DFT results

According to HSE06+BSE, KN₃ in R-3m, No. 166 (+2.25% [1-100]/[11-20] shear strain) has a binding energy of the lowest zero-momentum exciton of 4.081 eV and an energy of the lowest optically active exciton of 4.500 eV. At the DFT (r2SCAN) level, a neutral Rh vacancy in Mg2Rh2Si in P4/mbm (40-atom cell) shows a density of states within about 0.4 eV of the Fermi energy of 0.364 states/eV per atom. According to r²SCAN+rVV10, RuAuTe₄ in P2/m, No. 10 has a Re(ε) at 633 nm of 3.4 and a dielectric loss factor ε″ at 633 nm wavelength of 19. According to DFT (r2SCAN), GaZnPtMn in I-4m2, No. 119 has a L* of 79, a colour parameter a* of 0.00, a CIELAB b* (+ yellow, − blue) of -6 and a C*_ab of 6. At the r²SCAN+rVV10 level, Sc₂TeS₂ in Immm, No. 71 (remark: without LO-TO splitting) shows a maximum zone-center phonon frequency (no LO-TO splitting) of 338 cm⁻¹. According to r²SCAN+rVV10 shifted to the HSE06 gap, C10H18P2Pb in C2/c has a refractive index in the long-wavelength limit of 2.02, a high-frequency dielectric constant ε_∞ of 4.08, a refractive index n (λ = 589 nm) of 2.15, an optical anisotropy Δn in the long-wavelength limit of 0.263, a birefringence value (Δn) at λ = 589 nm of 0.392 and a direct absorption onset at α = 1 μm⁻¹ of 3.15 eV. In experiments on undoped CdCeCsSe3 (orthorhombic, Cmcm), the band gap is 2.4 eV. At the DFT-PBEsol level, an I substitutional on Se (I_Se) (4-fold site) in CdCeCsSe₃ in Cmcm, No. 63 (substituted fraction x = 1/18) (remark: doubtful: the moment doesn't fit the electron count, so bands are partly filled on this k-mesh) shows a computed maximum gap around the Fermi energy of 1.976 eV and a computed energy separation between the highest filled and lowest empty states of 0.000 eV. Measurements on Ti2CuS4 (Fd-3m) find a volume of 17.89 Å³/atom (293 K, diffraction). At the DFT (r2SCAN) level, Ti₂CuS₄ in C2/m, No. 12 shows an average volume per atom of 16.9 A^3/atom. At the DFT (r2SCAN) level, PbNi₂Ho₂ in Cmmm, No. 65 shows a bulk modulus of 85 GPa. At the hybrid DFT (HSE06) level, LiCdSb in F-43m shows a computed band-gap energy of 0.98 eV. At the DFT (r2SCAN) level, IrVSi in P-6m2, No. 187 shows a mean ε2 over 800–2500 nm (interband only, no Drude term) of 27. According to r²SCAN+rVV10, YPSe2S2 in P-1 (at 600 K) has a median speed of heat-carrying phonons along the highest-κ direction of 1.7 km s⁻¹ and a κ-weighted median phonon lifetime for transport along the most conductive direction of 6.6 ps. At the DFT (r2SCAN) level, MnGeO in P1, No. 1 shows a N_3d(E_F) of Mn in states/(eV·Mn atom) of 0.25, a N_4s(E_F) of Ge in states/(eV·Ge atom) of 0.060, a N_4p(E_F) of Ge in states/(eV·Ge atom) of 0.36 and a N_2p(E_F) of O in states/(eV·O atom) of 0.099. At the r²SCAN+rVV10 level, In₂FeS₄ in I-42m, No. 121 (at a temperature of 300 K) shows a cubic anharmonic force as a percentage of the harmonic force at classical thermal displacements of 19, a percentage of the inverse lifetime of heat-carrying phonons due to four-phonon collisions of 11 and an off-diagonal contribution to lattice thermal conductivity in percent of 1. According to Boltzmann equation in PET-MAD, on a structure that the potential relaxed and DFT didn't, CaPtO3 in R-3 (temperature: 300) has a relative coherence contribution to the lattice thermal conductivity at 300 K (BTE, machine-learned potential) of 4.57 %, a relative weight of the four-phonon channel in the scattering of phonons that carry heat, from MLIP-based Boltzmann transport at 300 K of 7.3 %, a phonon mean free path at which the normalized cumulative κ_L reaches 0.5 (BTE with an MLFF, T = 300 K) of 28.0 nm, a κ_ph(300 K) along a from Boltzmann transport with a machine-learned force field of 7.97 W m-1 K-1, a MLIP-based phonon thermal conductivity in the b direction at 300 K from Boltzmann transport theory of 7.97 W m-1 K-1 and a c-axis κ_lat at 300 K from Boltzmann transport with a machine-learned force field of 4.83 W m-1 K-1. At the DFT (r2SCAN) level, Cu2SiSe3 in Imm2 shows a percentage of solar radiation absorbed by an opaque slab of 71 %, a luminous transmittance of a 10 nm thick film of 57 %, a spectral extent of optical hyperbolicity of 0.00 eV and a mean ε2 over 800–2500 nm (interband only, no Drude term) of 4.1. According to r²SCAN+U, OsFeRbO₆ in P312, No. 149 has a Curie–Weiss θ of -38 K. According to DD-RSH-CAM, a Fe substitutional on Ga (Fe_Ga) in wurtzite GaN in P6₃mc, No. 186 has a luminescence band width at 300 K for capture of a hole by the defect with charge -1 of 0.55 eV. According to DFT (r2SCAN), ordered Sr₂.₅Ca₀.₅Ag in Immm, No. 71 has a maximum ρλ over the transport axes of 31.8 ×10⁻¹⁶ Ω m². At the r²SCAN shifted to the HSE06 gap with spin–orbit coupling level, MoWTe₂Se₂ in P3m1, No. 156 shows a computed E_onset − E_g of 0.86 eV, a direct absorption onset at α = 10 μm⁻¹ of 1.67 eV, a direct absorption coefficient at 589 nm of 25 per μm and a maximum theoretical PV efficiency for a 0.5-micrometer-thick absorber (direct absorption only) of 5.6 %. According to hybrid DFT (HSE06), Ta₂Ni₂Mg₂O₉ in P-3c1, No. 165 has a computed band-gap energy of 5.09 eV. At the SevenNet-0 (machine-learned potential) level, Ta₂Nb₃V₂C₇ in R3m, No. 160 shows a bulk modulus of 301 GPa. At the SOGGA level, In₆GaZn₁₇La₆ in C2, No. 5 shows a density of states within about 0.4 eV of the Fermi energy of 0.446 states/eV per atom. At the r²SCAN+rVV10 level, SnHgTlKTe₄ in I222, No. 23 (remark: without LO-TO splitting) shows a maximum zone-center phonon frequency (no LO-TO splitting) of 187 cm⁻¹.